At the r²SCAN level, half-Heusler TiPdGe shows an E$_{form}$ of -0.67 eV per atom.
According to r²SCAN, KOsO3 [R-3] has a net magnetization of 0.60 μ_B/atom.
At the r2SCAN+U+rVV10 level, Fe1 I1 O3 Sr2 [No. 107] shows a volume of 19.4 Å3/atom.
According to r²SCAN, B2 Ir6 Sn5 [No. 189] has a density ρ of 13.68 g cm⁻³, a decomposition energy ΔE$_{d}$ (compound minus competing phases) of -3 meV atom⁻¹, an E$_{coh}$ of 5.80 eV per atom and a DOS at the Fermi level of 0.19 per eV per atom.
According to WC, 2H-CuGaO2 [P63/mmc] (remark: doubtful) has a hole effective mass (harmonic mean over directions) of 3.461 m_0.
According to r²SCAN, YBe2Ge2 [I4/mmm] has a density ρ of 5.32 g cm⁻³, an E$_{coh}$ of 4.23 eV per atom and a DOS at the Fermi level of 0.308 per eV per atom.
According to PBE+D3(BJ), rock-salt BaS [No. 225] (under biaxial strain of +0.8% in the (001) plane) has a strain energy of 1.493 meV atom⁻¹ and an average in-plane stress (tensile positive) of 0.880 GPa.
According to HSE06, As1 F6 K1 [No. 148] has a calculated minimum direct band gap of 8.15 eV.
At the GGA-PBEsol level, C1 Rh3 Y1 [No. 221] shows a resistivity anisotropy ρ$_{max}$/ρ$_{min}$ of 1.00, a phonon-limited electrical resistivity at 300 K in the lowest-resistivity direction of 23.62 μΩ·cm and a ρ(300 K) for 8 nm × 8 nm wire of 174.3 μΩ·cm.
At the r2SCAN+U level, O2 V1 [No. 29] shows a volume of 9.8 Å3/atom. Experimentally, O2 V1 (P21/c) has a volume of 9.79 Å³/atom (diffraction).
According to r²SCAN, Al2 N4 Sc3 [No. 164] has a density ρ of 3.97 g cm⁻³, a decomposition energy ΔE$_{d}$ (compound minus competing phases) of 137 meV atom⁻¹, an E$_{coh}$ of 5.97 eV per atom and a DOS at the Fermi level of 0.19 per eV per atom.
According to r2SCAN, GaAs:Be (N_Be = 10^20.52 cm⁻³, T$_{growth}$ = 1000 °C, anion share = 0.6) has a log10 p (cm^-3) of 20.52, a base-10 logarithm of the compensating charge per cubic centimeter of 16.61, a log10 of the solubility limit in cm⁻³ of 20.85 and a supersaturation (μ − μ$_{sat}$) of -0.241 eV.